Computed values

PBEsol+DMFT at 600 K with a fixed double counting, paramagnetic run on B27 iron monoboride finished: DMFT-calculated electronic gap of the paramagnet = 0.0 eV, DMFT mass enhancement = 2.40, Sommerfeld coefficient γ per formula unit from DMFT = 21.0 mJ/(mol K²), largest DMFT instantaneous on-site magnetic moment (z component) = 1.92 μB, DMFT persistent local moment = 0.94 μB; vs experiment: band gap 0 eV (a metal, no gap), Sommerfeld coefficient 10.33 mJ/(mol K²)
PBEsol+DMFT at 600 K with a fixed double counting, paramagnetic run on Ni3P (space group I-4) finished: DMFT-calculated electronic gap of the paramagnet = 0.0 eV, DMFT mass enhancement = 1.41, Sommerfeld coefficient γ per formula unit from DMFT = 7.3 mJ/(mol K²), largest DMFT instantaneous on-site magnetic moment (z component) = 1.00 μB, maximum persistent local magnetic moment along one axis in the paramagnetic state (DMFT) = 0.10 μB; vs experiment: band gap 0 eV (a metal, no gap), Sommerfeld coefficient 5.76 mJ/(mol K²) (single crystal)
PBEsol+DMFT at 600 K with a fixed double counting, paramagnetic run on MoNb3 (space group Fm-3m, No. 225) finished: DMFT-calculated electronic gap of the paramagnet = 0.0 eV, DMFT mass enhancement = 1.08, Sommerfeld coefficient γ per formula unit from DMFT = 11.3 mJ/(mol K²), largest DMFT instantaneous on-site magnetic moment (z component) = 1.76 μB, maximum persistent local magnetic moment along one axis in the paramagnetic state (DMFT) = 0.15 μB; vs experiment: Nb0.75Mo0.25 (alloy, bcc, Im-3m): Sommerfeld coefficient 4.52 mJ/(mol K²)
PBEsol+DMFT at 600 K with a fixed double counting, paramagnetic run on V2C (space group Pbcn) finished: DMFT-calculated electronic gap of the paramagnet = 0.0 eV, DMFT mass enhancement = 1.23, Sommerfeld coefficient γ per formula unit from DMFT = 4.6 mJ/(mol K²), largest DMFT instantaneous on-site magnetic moment (z component) = 1.80 μB, maximum persistent local magnetic moment along one axis in the paramagnetic state (DMFT) = 0.12 μB; vs experiment: VC0.5 (alloy, orthorhombic, Pbcn): band gap 0 eV (a metal, no gap), Sommerfeld coefficient 2.27 mJ/(mol K²)
PBEsol+DMFT at 600 K with a fixed double counting, paramagnetic run on Fe4SrSb12 (space group Im-3, No. 204) finished: DMFT-calculated electronic gap of the paramagnet = 0.0 eV, DMFT mass enhancement = 1.60, Sommerfeld coefficient γ per formula unit from DMFT = 121.0 mJ/(mol K²), instantaneous local moment from dynamical mean-field theory = 1.76 μB, DMFT persistent local moment = 0.70 μB; vs experiment: band gap 0 eV (filled skutterudite, a metal, no gap), Sommerfeld coefficient 87 mJ/(mol K²) (filled skutterudite, C/T extrapolated to 0 K)
PBEsol+DMFT at 600 K with a fixed double counting, paramagnetic run on A15 IrTi3 (space group Pm-3n, No. 223) finished: DMFT-calculated electronic gap of the paramagnet = 0.0 eV, DMFT mass enhancement = 1.19, Sommerfeld coefficient γ per formula unit from DMFT = 18.2 mJ/(mol K²), instantaneous local moment from dynamical mean-field theory = 1.633 μB, DMFT persistent local moment = 0.19 μB; vs experiment: band gap 0 eV (a metal, no gap), Sommerfeld coefficient 22.48 mJ/(mol K²) (from the heat capacity, on a polycrystal)
PBEsol+DMFT at 600 K with a fixed double counting, paramagnetic run on Cr2GeC MAX phase (space group P63/mmc), double counting: fixed, bands: pbesol, kelvin: 600 finished: DMFT-calculated electronic gap of the paramagnet = 0.0 eV, DMFT mass enhancement = 1.53, Sommerfeld coefficient γ per formula unit from DMFT = 12.8 mJ/(mol K²), maximum persistent local magnetic moment along one axis in the paramagnetic state (DMFT) = 0.48 μB, largest DMFT instantaneous on-site magnetic moment (z component) = 1.98 μB; vs experiment: Cr2GeC (Cr2AlC type, P63/mmc): band gap 0 eV (a metal, no gap), Sommerfeld coefficient 26.12 mJ/(mol K²) (specific heat)
r²SCAN+DMFT at 600 K with a fixed double counting, paramagnetic run on V2CAs MAX phase finished: DMFT-calculated electronic gap of the paramagnet = 0.0 eV, DMFT mass enhancement = 1.20, Sommerfeld coefficient γ per formula unit from DMFT = 7.7 mJ/(mol K²), largest DMFT instantaneous on-site magnetic moment (z component) = 1.77 μB, maximum persistent local magnetic moment along one axis in the paramagnetic state (DMFT) = 0.10 μB; vs experiment: band gap 0 eV (MAX phase, a metal, no gap), Sommerfeld coefficient 11.68 mJ/(mol K²) (MAX phase, low-temperature heat capacity)
PBEsol+DMFT at 600 K with a fixed double counting, paramagnetic run on NiSi (nickel monosilicide) (space group Pmmn, No. 59) finished: DMFT-calculated electronic gap of the paramagnet = 0.0 eV, DMFT mass enhancement = 1.14, Sommerfeld coefficient γ per formula unit from DMFT = 1.4 mJ/(mol K²), largest DMFT instantaneous on-site magnetic moment (z component) = 0.97 μB, maximum persistent local magnetic moment along one axis in the paramagnetic state (DMFT) = 0.00 μB; vs experiment: NiSi (Pnma): band gap 0 eV (metallic, no gap), Sommerfeld coefficient 1.73 mJ/(mol K²)